| compound | space group | case | functional | remark | result | lab value |
|---|---|---|---|---|---|---|
| titanium rhodium carbide Ti2RhC | R-3m | - | DFT-r2SCAN | - | L* 77; CIELAB a* -1; CIELAB b* 1; C* 1 | - |
| zirconium platinum germanide ZrPtGe | F-43m | - | PET-OMat-S (machine-learned potential) | - | lowest ω_opt(Γ) (< 0 if imaginary) 167.2 1/cm | - |
| glassy 50SiO2-50TeO2 (mol%) | - | - | r2SCAN+rVV10 | a learned potential made the glass; this method failed its lab check; its conductivities tend to be low | AF thermal conductivity at room temperature 0.590 W/(m·K); Dth at room temperature 0.306 mm²/s | - |
| AgSO4 | P-1 | at T = 300 K | DFT-r2SCAN | - | median group velocity of heat-carrying phonons along the direction of lowest thermal conductivity 1.3 km s⁻¹ | - |
| B27 FeB | - | - | rVV10 | - | single-crystal elastic constant C33 506 GPa; single-crystal elastic constant C44 204 GPa; single-crystal elastic constant C66 196 GPa | - |
| NaBa4B3N6 | Im-3m | - | DFT-r2SCAN | - | volume 18 Å3/atom | volume 17.72 Å³/atom (diffraction) |
| CrPSe3 | C2/m | - | r2SCAN+rVV10 | - | interlayer slip barrier per unit area 2.87 meV/Å²; interlayer sliding barrier (at the harder gap if there are two) 2.87 meV/Å² | - |
| orthorhombic LaInO3 | - | single point on the r2SCAN geometry | B3LYP | - | theoretical minimum direct energy gap 4.64 eV | - |
| Sc2CHF | P3m1 | - | DFT-r2SCAN | - | hole effective mass mh* in the (001) plane 1.7 m₀; m*h,∥c 2.3 m₀ | - |
| Ta3Mo4 intermetallic | I4/mmm | - | DFT-PBEsol | - | bulk modulus B0 253 GPa | - |
| rubidium manganese actinium bromide RbMnAcBr6 | P-31c | - | r2SCAN with spin–orbit coupling | - | magnetocrystalline anisotropy K -0.015 MJ/m³; MAE -0.031 meV per magnetic atom | - |
| barium indium gallium germanide Ba3In2Ga2Ge4 | P-3m1 | - | DFT-r2SCAN | - | L* 71; CIELAB a* -1; CIELAB b* -2; C* 2 | - |